First-principles data

## Hf2NbB4N (P6_3/mmc)
PBEsol, quasi-harmonic to first order, at constant pressure results
isobaric heat capacity Cp at 300 K (PBEsol): 136.8 J/(mol K)

## Au2HfCl4F2 (Fmmm)
a learned potential, harmonic, on a structure that the potential relaxed and DFT didn't results
MLIP ratio of the top to the bottom of the first phonon gap (1 if gapless): 1.05
zero-point energy from a machine-learned potential: 33.9 meV/atom
vibrational entropy at 298 K from a machine-learning potential: 345.6 J/(mol K)

## lanthanum diarsenide (LaAs2) (P-1)
r²SCAN, harmonic results
ratio of the frequencies just above and just below the lowest phonon gap in r2SCAN (1 for a gapless spectrum): 1.18
zero-point energy (r2SCAN): 24.2 meV/atom
r2SCAN vibrational entropy at 298 K: 117.0 J/(mol K)

## indium(I) iodide (InI) (Cmcm), under an applied pressure of 4 GPa
DFT (PBEsol) results
lowest optical-branch frequency at the BZ center (negative for an imaginary mode): 29.69 cm⁻¹
direction-averaged CLTE at 300 K: 19.08 ppm/K
mode-averaged Grüneisen parameter at T = 300 K: 1.779
isobaric heat capacity Cp at T = 300 K: 50.78 J/(mol K)
standard entropy at 298.15 K: 104.72 J/(mol K)
experiment: InI (Cmcm) at ambient pressure: linear thermal expansion coefficient = 66 10⁻⁶/K (along c, 298 to 498 K, X-ray diffraction), heat capacity = 52.7 J/(mol K) (single crystal, 300 K), standard entropy = 31 cal/(mol K) (298 K)

## bilayer strontium ruthenate (I4/mmm)
PBEsol+DMFT at 600 K, paramagnetic results
m*/m_DFT from DMFT: 2.8
linear specific-heat coefficient γ (DMFT, per f.u.): 63.0 mJ/(mol K²)
maximum DMFT instantaneous local moment √⟨m_z²⟩: 1.85 Bohr magnetons
largest screened local moment along one axis from paramagnetic DMFT: 1.2 Bohr magnetons
PM-state E_gap (DMFT): 0.0 eV
experiment: Sr3Ru2O7 (Ccce): Sommerfeld coefficient = 220 mJ/(mol K²) (zero magnetic field, low-temperature C/T)

## KOs2O6 (Fm-3m)
r²SCAN with the coupling to phonons results
electronic specific heat coefficient γ calculated with r2SCAN: 10.85 mJ/(mol K²)
experiment: KOs2O6 (β-pyrochlore, Fd-3m): Sommerfeld coefficient = 71.01 mJ/(mol K²) (approximate)

## GeSi3 (P3m1)
PET-OMAD-S (machine-learned potential) results
standard entropy at 298.15 K: 93.96 J/(mol K)

## ordered MgTe0.75Se0.25 (Cm)
PET-OMAD-S (machine-learned potential) results
direction-averaged CLTE at 300 K: 5.865 ppm/K
mode-averaged Grüneisen parameter at T = 300 K: 0.522
isobaric heat capacity Cp at T = 300 K: 46.96 J/(mol K)
standard entropy at 298.15 K: 76.42 J/(mol K)

## PoTe (Fm-3m)
PBEsol, harmonic, at constant volume results
isochoric heat capacity at T = 298 K from harmonic lattice dynamics (DFT-PBEsol): 49.4 J/(mol K)

## rubidium zirconium phosphate (RbZr2(PO4)3) (R-3c)
a learned potential, quasi-harmonic to first order, at constant pressure, on a structure that the potential relaxed and DFT didn't results
constant-pressure heat capacity at 300 K from a machine-learning potential: 299 J/(mol K)

## wurtzite indium antimonide (InSb)
DFT (PBEsol) results
standard entropy at 298.15 K: 89.48 J/(mol K)
experiment: InSb (F-43m): standard entropy = 86.2 J/(mol K) (298.15 K, evaluated compilation)

## CsRbV2F6 (Fm-3m), element: V
a learned potential, harmonic, at constant volume, on a structure that the potential relaxed and DFT didn't results
MLIP harmonic CV(298 K): 221 J/(mol K)

## Co4HfZrSi4 (Cmmm)
DFT (PBEsol) results
direction-averaged CLTE at 300 K: 7.447 ppm/K
mode-averaged Grüneisen parameter at T = 300 K: 1.663
isobaric heat capacity Cp at T = 300 K: 217.4 J/(mol K)
standard entropy at 298.15 K: 231.9 J/(mol K)

## HfTe (P-6m2), element: Te
PBEsol, harmonic results
ratio of upper to lower edge frequency of the lowest phonon band gap (PBEsol, 1 if no gap): 1
harmonic ZPVE at the GGA-PBEsol level: 25.1 meV/atom
harmonic lattice entropy at 298 K from PBEsol phonons: 75.4 J/(mol K)
Te-projected mean phonon frequency from PBEsol: 149 cm⁻¹
average force constant of the Te atoms from DFT-PBEsol: 180 N/m
PBEsol rms displacement of Te along one axis at 0 K: 0.0318 angstrom

## TlGe2SbSe6 (P1), element: Tl
a learned potential, harmonic, on a structure that the potential relaxed and DFT didn't results
MLIP ratio of the top to the bottom of the first phonon gap (1 if gapless): 1.3
zero-point energy from a machine-learned potential: 25.6 meV/atom
vibrational entropy at 298 K from a machine-learning potential: 428 J/(mol K)
average vibrational frequency of Tl from a machine-learning potential: 34 cm⁻¹

## CaTaN2 (R-3m)
PBEsol, quasi-harmonic to first order, at constant pressure, with the electrons' part, if any results
isobaric heat capacity Cp at 300 K (PBEsol): 81.2 J/(mol K)